Task: estimate the r2SCAN meta-GGA result for PbBa₂GeO₅ (space group P2₁).
Answer: volume 17.8 Å^3/atom

Q: What does r2SCAN with spin–orbit coupling give for holes in Y2MoSiO8 (space group I-4) (remark: The holes are so heavy that they may hop rather than move in bands, which the calculation assumes)?
A: The thermoelectric power at 300 K and a carrier density of 1e+18 cm⁻³ is 821 μV K⁻¹, the thermoelectric power at 300 K and a carrier density of 1e+19 cm⁻³ is 623 μV K⁻¹, the thermoelectric power at 300 K and a carrier density of 1e+20 cm⁻³ is 425 μV K⁻¹ and the thermoelectric power at 300 K and a carrier density of 1e+21 cm⁻³ is 227 μV K⁻¹.

Task: estimate the r2SCAN meta-GGA result for Al₂ZnSr (space group Cmcm).
Answer: interband part of Im ε(ω) at a photon energy of 3 eV 15 and interband part of Im ε(ω) at a photon energy of 5 eV 4.3

Task: estimate the r2SCAN+rVV10 result for Pt₃IrLa₈Te₄ (space group R3̄m).
Answer: second-order elastic constant C11 99.4 GPa, second-order elastic constant C12 41.2 GPa, second-order elastic constant C13 49.1 GPa, second-order elastic constant C33 112 GPa, second-order elastic constant C44 23.5 GPa and second-order elastic constant C14 -6.6 GPa

Task: estimate the r2SCAN meta-GGA result for GaZn₅Ti₄ (space group C2/m).
Answer: unscreened plasma frequency 2.84 eV, r.m.s. Fermi speed 3.44 ×10⁵ m/s, λ × ρ0 22.0 ×10⁻¹⁶ Ω m², ωp,min 2.05 eV, ωp,max 3.85 eV and ρλ along the most favorable axis 12.2 ×10⁻¹⁶ Ω m²

Q: What does r2SCAN meta-GGA give for Sr3UZr2N6 (space group C2/m)?
A: The root mean square displacement (RMSD) of Zr along the crystallographic a axis at 298 K is 0.062 Å, the r.m.s. amplitude of vibration of zirconium parallel to the b axis at 298 K is 0.061 Å, the u_rms of Zr along c at 298 K is 0.065 Å, the root mean square displacement (RMSD) of N along the crystallographic a axis at 298 K is 0.075 Å, the r.m.s. amplitude of vibration of nitrogen parallel to the b axis at 298 K is 0.075 Å and the u_rms of N along c at 298 K is 0.071 Å.

Q: What does EAM (force field) give for Pt3CuAl2 (space group P3m1) (+1.2% biaxial strain in the (0001) plane) (remark: doubtful: it relaxed to a cell whose proportions differ from the given one's by over 8%)?
A: The lowest optical phonon frequency at Γ (imaginary shown as negative) is 36.20 1/cm.

Task: estimate the r2SCAN+rVV10 result for WPtCl₆ (space group P1̄) (remark: the magnetic order is undecided).
Answer: site magnetic moment (max.) 0.55 Bohr magnetons, Js 0.01 T, abs((N_↑ − N_↓)/(N_↑ + N_↓)) at EF 15 % and E(lowest non-FM order) − E(FM) 0.0 meV per magnetic atom

Task: estimate the r2SCAN meta-GGA result for Sm4Si2O7Se3 (space group I41/amd) (remark: 4f levels left out).
Answer: energy above hull (E_hull) 0.0 meV/atom and ρ_calc 6.52 g/cm³

Q: What does DFT-LDA give for Hf₄S₆SeTe (space group P3m1)?
A: The calculated band gap is 0.00 eV.

Task: estimate the r2SCAN meta-GGA result for YPO4 (space group P-62m).
Answer: calculated band gap 4.51 eV
When YPO4 (I41/amd) is measured, the optical gap is 8.55 eV (powder, 7 K, exciton peak in VUV luminescence excitation spectrum).

Q: What does r2SCAN meta-GGA give for IrRu₅V₄ (space group C2/m)?
A: The V 3d partial density of states at the Fermi level per eV per V atom is 0.83, the Ru 4d partial density of states at the Fermi level per eV per Ru atom is 0.44 and the Ir 5d partial density of states at the Fermi level per eV per Ir atom is 0.36.

Q: What does r2SCAN+rVV10 give for LuNiSb(100) covered by MgO(100), fit 3?
A: The separation work is 0.813 J m⁻², the d_min (film–substrate) is 2.01 Å and the interface dipole (ID) is -1.75 eV.

Q: What does r2SCAN+rVV10 give for SnNa₄Te₄ (space group P2₁2₁2₁)?
A: The DOS-weighted average of E − E_VBM over occupied Te 5p states is -1.48 eV.

Q: What does r2SCAN meta-GGA give for RhCaSr₃O₆ (space group R3̄c)?
A: The dω/dP of the highest-frequency phonon is 4.9 cm-1/GPa, the Grueneisen coefficient of the highest-lying vibrational mode is 0.94, the minimum mode Grüneisen parameter γ_min (ω ≥ 50 cm-1) is 0.65 and the K0 is 112 GPa.

Q: What does HSE06 with spin–orbit coupling give for InₓGa₁₋ₓP (x = 0.5)/InₓGa₁₋ₓAs (x = 0.375) on a (001) GaAs substrate?
A: The CBM of In₀.₃₇₅Ga₀.₆₂₅As relative to In₀.₅Ga₀.₅P is -0.502 eV, the VBM of In₀.₅Ga₀.₅P relative to In₀.₃₇₅Ga₀.₆₂₅As is -0.615 eV, the calculated Eg(In₀.₅Ga₀.₅P) is 1.94 eV and the calculated Eg(In₀.₃₇₅Ga₀.₆₂₅As) is 0.823 eV.

Task: estimate the r2SCAN meta-GGA result for K3Lu(BO3)2 (space group Pnnm).
Answer: volume 14.3 Å^3/atom

Q: What does r2SCAN meta-GGA give for AgCuCa₃ (space group P2₁/m)?
A: The average Bader charge of Ca is 1.25 e, the average Bader charge of Cu is -1.38 e and the average Bader charge of Ag is -2.35 e.

Task: estimate the r2SCAN meta-GGA result for IrGaBaO₆ (space group P312).
Answer: splitting between the top valence band and the next same-spin band 0.01 eV

Task: estimate the the learned potential PET-MAD, at its own relaxed structure and not DFT's result for PtGe₂As₄ (space group P2/m).
Answer: MLIP-relaxed volume 22.19 Å^3/atom, MLIP formation energy (MLIP-relaxed structures) -0.243 eV atom⁻¹ and MLIP energy above competing phases (MLIP-relaxed structures) 37 meV/atom

Q: What does HSE06 hybrid DFT give for Mn₂WCrO₈ (space group Amm2) (1 + 1 superlattice)?
A: The calculated band gap is 1.50 eV.

Q: What does r2SCAN meta-GGA give for SrRbPO₄ (space group Pnma)?
A: The absolute value of eQV_zz/h at the strontium nucleus is 38.4 MHz, the highest Sr NQR frequency is 6.11 MHz, the electric field gradient Vzz at P is -0.53 ×10²¹ V/m² and the quadrupole asymmetry parameter for phosphorus is 0.38.

Task: estimate the r2SCAN meta-GGA result for PbCa (space group P4/mmm).
Answer: calculated fundamental gap including spin–orbit effects 0.00 eV

Task: estimate the r2SCAN with spin–orbit coupling result for AuPd₂Ni₃Se₈ (space group R3m).
Answer: spin magnetization μ₀M 0.06 T